First-principles data

Formula	Space group	System	Theory	Atomic volume [Å^3/atom]	experiment
monoclinic V2Hg2O7	C2/m, no. 12	-	PET-OMAD-S (machine-learned potential)	15	V2Hg2O7 (Pnma): volume 12.73 Å³/atom (diffraction)
monoclinic CrMn7O16	P2/m, no. 10	-	r²SCAN+U	11	-
hexagonal WFe2Ba3O9	P63mc, no. 186	-	r²SCAN+U	14	-
kusachiite (CuBi2O4)	-	-	hybrid DFT (HSE06)	15	volume 15.04 Å³/atom (diffraction)
hexagonal PbMgS2	P63mc, no. 186	-	rVV10	26	-
monoclinic MoTi2HfC2N2	C2, no. 5	ordered C2 structure	PET-OMat-S (machine-learned potential)	11	-
rhombohedral Al2AgY	R-3m, no. 166	-	DFT (r2SCAN)	19	-
tetragonal Al2IrCo	P4/mmm, no. 123	(1,1) superlattice	MACE-MPA-0 (machine-learned potential)	13	-
cubic AgLiS	F-43m, no. 216	-	DFT (r2SCAN)	18	-
tetragonal Bi2Ba4O	I4mm, no. 107	-	r²SCAN+rVV10	37	-
rhombohedral Te3Se5O18	R3, no. 146	-	MACE-MPA-0+D3(BJ) (machine-learned potential)	14	-
trigonal Ti2HfS6	P-31m, no. 162	-	r²SCAN+D3(BJ)	20	-
Ti2NbSiGe5	C2	-	DFT (PBEsol)	15	-
rhombohedral InNa3Cl6	R3, no. 146	3 GPa	PET-OMat-S (machine-learned potential)	23	-
monoclinic TaSrF7	P21/m, no. 11	-	PET-MAD-S 1.6 (machine-learned potential)	13	-
rhombohedral Al3PtTa2	R-3m, no. 166	-	DFT (r2SCAN)	15	-
rhombohedral Ga4Ni2CoCa	R-3m, no. 166	under biaxial strain of -1.5% in the (10-10) plane	DFT (PBEsol)	15	-
tetragonal Ga5CoV	P4/mmm, no. 123	-	DFT (r2SCAN)	15	-
tetragonal ordered Sr0.5Ca0.5S	I41/amd, no. 141	-	DFT (r2SCAN)	25	-
ferropseudobrookite (Ti2FeO5)	-	-	DFT (PBEsol)	11	volume 11.62 Å³/atom (diffraction)
monoclinic FeNbTa4	C2/m, no. 12	-	DFT (r2SCAN)	17	-
monoclinic RuCdCl6	C2/m, no. 12	-	r²SCAN+rVV10	28	-
hexagonal InGd2	P63/mmc, no. 194	-	DFT (r2SCAN)	29	volume 28.57 Å³/atom (diffraction)
trigonal In4NAs3	P3m1, no. 156	4.5 GPa	MACE-MPA-0 (machine-learned potential)	24	-
hexagonal PuNaCO5	P63/mmc, no. 194	under biaxial strain of +1.2% in the (11-20) plane	PET-OMat-S (machine-learned potential)	14	-
hexagonal In3PdCa3Ge2	P-62m, no. 189	-	DFT (r2SCAN)	23	-
tetragonal HfKRb2OF5	I4mm, no. 107	-	DFT (r2SCAN)	19	-
rock salt TaC	Fm-3m, no. 225	under biaxial strain of -0.8% in the (110) plane	HSE03+SOC	11	unstrained TaC (Fm-3m): volume 11.04 Å³/atom (diffraction)
FePt1−xPdx (x = 0.25)	P4/mmm, no. 123	random mixed crystal	DFT (r2SCAN)	14	-
tetragonal Sn2PdSrSi	I4mm, no. 107	-	r²SCAN+rVV10	23	-
trigonal Ti2HfZn3N6	P31m, no. 157	-	r²SCANh	11	-
monoclinic C11H11I2N5O4	C2/c, no. 15	-	r²SCAN+rVV10	11	-